Simulation summary

* Ag3AsO4 [P-43n]: DFT-r2SCAN formation energy from the elements -0.75 eV per atom [experimental value: formation enthalpy -634.29 kJ/mol (298.15 K)]
* tetragonal AgCdLiS$_4$Si [#82]: r²SCAN+rVV10 formation energy from the elements -0.83 eV per atom
* gamma-AlH$_3$: DFT-r2SCAN formation energy from the elements -0.05 eV per atom [experimental value: formation enthalpy -7.1 kJ/mol, or -0.0184 eV/atom (powder, DSC)]
* rhombohedral Co$_2$MgO$_6$Ti [#146]: r²SCAN+U formation energy from the elements -2.15 eV per atom
* monoclinic Cs$_3$Sm$_2$TbTe$_6$ [#12]: r²SCAN+rVV10 formation energy from the elements -1.68 eV per atom
* monoclinic GeKLaSe$_4$ [#4]: r²SCAN+rVV10 formation energy from the elements -1.38 eV per atom
* TaNb4VC3 [P3m1]: DFT-PBEsol formation energy from the elements -0.54 eV per atom
* pyrite-type OsS$_2$: DFT-PBE formation energy from the elements -0.36 eV per atom [experimental value: formation enthalpy -146.9 kJ/mol, or -0.5075 eV/atom (298 K)]
* monoclinic Cd$_2$MnS$_3$ [#8]: DFT-r2SCAN formation energy from the elements -0.90 eV per atom
* tetragonal MnMoNi$_2$ [#139]: DFT-r2SCAN formation energy from the elements -0.02 eV per atom
* monoclinic CaMgSe$_3$Sr [#15]: r²SCAN+D3(BJ)-ATM formation energy from the elements -2.02 eV per atom
* triclinic SeSiTe [#2]: r²SCAN+rVV10 formation energy from the elements -0.29 eV per atom
* BaPdBiO6 [P312]: WC (remark: doubtful: it includes the strain energy of another functional's geometry) formation energy from the elements -1.11 eV per atom
* cubic NZr$_4$ [#221]: DFT-r2SCAN formation energy from the elements -0.79 eV per atom
* tetragonal Mg$_4$Sn$_5$ [#139]: DFT-r2SCAN formation energy from the elements 0.01 eV per atom
* monoclinic ordered Ge$_{0.75}$Si$_{0.25}$ [#12]: DFT-PBEsol formation energy from the elements 0.01 eV per atom